First-principles data

Crystal; Symmetry; Case; measured; Functional; Result
alpha-NbPd₃; -; -; -; GGA-PBEsol; θD from elastic constants 391.3 K
cubic gallium antimonide; -; uniaxially strained by +3% along [001]; -; PW91; atomic volume 30.2 A^3/atom
tetragonal magnesium phosphide; No. 115; -; "Mg3P2 (Ia-3): band gap = 1.6 eV (approximate value); Mg3P2 (Mn2O3 type, Ia-3): density = 2.058 g/cm³ (X-ray)"; HSE06 hybrid DFT; "computed direct gap Eg^dir 2.38 eV; calculated density 2.04 g/cc"
YScRu2Rh2; Imm2; -; -; r2SCAN meta-GGA; atomic volume 17.0 A^3/atom
Cs2AuCrCl6; Fm-3m; -; -; r²SCAN+U+rVV10; saturation magnetization 0.00 T
rhombohedral PdP₂Br₆; No. 148; -; -; rev-vdW-DF2; atomic volume 28.7 A^3/atom
tetragonal Sr₁₁Os₄O₂₄; No. 88; -; Sr11Os4O24 (C2/c): volume = 14.42 Å³/atom (diffraction); r²SCAN+rVV10; atomic volume 13.8 A^3/atom
orthorhombic EuBN; No. 63; -; -; r2SCAN meta-GGA; atomic volume 13.2 A^3/atom
cubic Y₃LuNi₄Sb₄; No. 215; -; -; PET-OMAD-S (machine-learned potential); atomic volume 20.4 A^3/atom
In2GaAl3P3As3; Cm; -; -; GGA-PBEsol; directionally averaged hole effective mass (harmonic mean) 0.209 m_e
monoclinic CrSO₄; No. 15; -; -; GGA-PBE; "maximum local magnetic moment 3.04 μ_B; saturation magnetization 0.00 T; magnetic energy difference ΔE = E_other − EFM (lowest-energy other order) -7 meV per magnetic atom"
Pt2GeSi; P4/mmm; on the lattice of Ru2GeSi; -; r2SCAN meta-GGA; "lowest q = 0 optical phonon frequency ν_opt (minus sign if imaginary) 83.55 cm^-1; basal-plane ρe-ph at room temperature 11.98 μΩ·cm; ρc (phonon-limited, 300 K) 12.69 μΩ·cm; dimensionless electron–phonon coupling λel-ph 0.630; electron mean free path at room temperature 8.233 nm"